Simulation summary

hybrid DFT (HSE06) gives ZnWO4 [P21/c] a calculated minimum direct band gap of 2.03 eV, a calculated Eg (with SOC) of 2.03 eV and a calculated spin-orbit-corrected direct band-gap energy of 2.03 eV. hybrid DFT (HSE06) gives HgRb2SiTe4 [I-42m, tetragonal] a calculated minimum direct band gap of 1.72 eV, a calculated Eg (with SOC) of 1.28 eV and a calculated spin-orbit-corrected direct band-gap energy of 1.63 eV. hybrid DFT (HSE06) predicts that InSe3 [P1, triclinic] has a calculated minimum direct band gap of 1.42 eV and a calculated Eg (with SOC) of 1.38 eV. hybrid DFT (HSE06) predicts that C14H20CoCuN4O12 [P-1, triclinic] has a calculated minimum direct band gap of 2.52 eV. hybrid DFT (HSE06) gives C24H26N4O14 [P-1] a calculated minimum direct band gap of 3.65 eV and a calculated Eg (with SOC) of 3.63 eV. hybrid DFT (HSE06) predicts that C8H5Br3FNO [P-1, triclinic] has a calculated minimum direct band gap of 3.70 eV and a calculated Eg (with SOC) of 3.66 eV. DFT (r2SCAN) gives stannite GaZn2CuSe4 [I-42m, tetragonal] a calculated minimum direct band gap of 1.04 eV. hybrid DFT (HSE06) predicts that K2GeSeS2 [C2/m, monoclinic] has a calculated minimum direct band gap of 3.05 eV and a calculated Eg (with SOC) of 2.80 eV. DFT (r2SCAN) predicts that Li2PbCl4 [I-42d] has a calculated minimum direct band gap of 4.28 eV and a calculated Eg (with SOC) of 3.31 eV. hybrid DFT (HSE06) predicts that wolframite InTaO4 [P2/c] has a calculated minimum direct band gap of 5.49 eV. hybrid DFT (HSE06) gives C3H8NNaO6S [P21/c] a calculated minimum direct band gap of 7.06 eV and a calculated Eg (with SOC) of 7.01 eV. hybrid DFT (HSE06) gives CoZrAs [F-43m, cubic] a calculated minimum direct band gap of 2.64 eV and a calculated Eg (with SOC) of 1.84 eV. hybrid DFT (HSE06) predicts that C5H3Ag2N3O5 [P21/c, monoclinic] has a calculated minimum direct band gap of 3.02 eV and a calculated Eg (with SOC) of 2.99 eV. hybrid DFT (HSE06) predicts that CeNa5S4 [Immm, orthorhombic] has a calculated minimum direct band gap of 3.37 eV. DFT (r2SCAN) gives GaBiSrO4 [Cmcm, orthorhombic] a calculated minimum direct band gap of 2.75 eV and a calculated Eg (with SOC) of 1.95 eV. DFT (r2SCAN) predicts that Ba4Sb3O10 [Cm, monoclinic] has a calculated minimum direct band gap of 1.93 eV. hybrid DFT (HSE06) gives SrTiF5 [C2/c] a calculated minimum direct band gap of 3.58 eV. hybrid DFT (HSE06) gives AcCs3Sb2O6 [P-3m1, trigonal] a calculated minimum direct band gap of 4.13 eV, a calculated Eg (with SOC) of 4.01 eV and a calculated spin-orbit-corrected direct band-gap energy of 4.07 eV. hybrid DFT (HSE06) predicts that scheelite hafnium germanate has a calculated minimum direct band gap of 6.40 eV. hybrid DFT (HSE06) gives Ti2CaO2N2 [R-3m, rhombohedral] a calculated minimum direct band gap of 2.67 eV. r²SCAN+rVV10 gives MgRbSbS3 [P21/m, monoclinic] a calculated minimum direct band gap of 2.15 eV and a calculated Eg (with SOC) of 1.89 eV. hybrid DFT (HSE06) predicts that Cr4InNiSe8 [F-43m, cubic] has a calculated minimum direct band gap of 1.02 eV. r²SCAN+rVV10 predicts that double perovskite cesium sodium bismuth chloride has a calculated minimum direct band gap of 4.35 eV and a calculated Eg (with SOC) of 3.20 eV. In experiments on Cs2NaBiCl6 (Fm-3m), the optical gap is 3.42 eV (UV-vis absorption). HSEsol gives cadmium tin phosphide chalcopyrite a calculated minimum direct band gap of 1.20 eV, a calculated density of 4.91 g/cm3 and an E_hull (compound itself excluded from the hull) of -13 meV atom⁻¹. Measurements on it find a band gap of 1.17 eV and a density of 4.86 g/cm³ (chalcopyrite, from lattice constants). hybrid DFT (HSE06) gives PrAlO3 [R-3c] (remark: 4f levels left out) a calculated minimum direct band gap of 5.51 eV and a calculated Eg (with SOC) of 5.42 eV. r²SCANh predicts that hexagonal barium titanate [P63/mmc, hexagonal] has a calculated minimum direct band gap of 3.09 eV, a calculated Eg (with SOC) of 3.09 eV, a calculated density of 5.91 g/cm3 and an E_hull (compound itself excluded from the hull) of 7 meV atom⁻¹. In the lab, it shows a density of 5.8 g/cm³ (hexagonal). In the lab, BaTiO3 (tetragonal, P4mm) shows a smallest direct gap of 3.05 eV (single crystal, 298 K, from k^2 extrapolation, optical absorption edge) and a band gap of 3.3 eV. hybrid DFT (HSE06) predicts that reidite (ZrSiO4) [I41/a] has a calculated minimum direct band gap of 6.08 eV. hybrid DFT (HSE06) gives GaPbF5 [C2/c, monoclinic] a calculated minimum direct band gap of 6.35 eV, a calculated Eg (with SOC) of 5.90 eV and a calculated spin-orbit-corrected direct band-gap energy of 6.00 eV. B3LYP predicts that Sn3HgCs2Se8 [P212121, orthorhombic] (remark: it relaxed far from the starting structure) has a calculated minimum direct band gap of 2.53 eV. When it is measured, the band gap is 1.96 eV (orthorhombic). hybrid DFT (HSE06) predicts that C10H20F2N2O2Si2 [P21/c, monoclinic] has a calculated minimum direct band gap of 6.32 eV and a calculated Eg (with SOC) of 6.25 eV. hybrid DFT (HSE06) gives Zr3PbO7 [P21/m, monoclinic] a calculated minimum direct band gap of 4.57 eV, a calculated Eg (with SOC) of 3.97 eV and a calculated spin-orbit-corrected direct band-gap energy of 4.29 eV. hybrid DFT (HSE06) gives PuPaN2Se [I4mm, tetragonal] a calculated minimum direct band gap of 1.73 eV.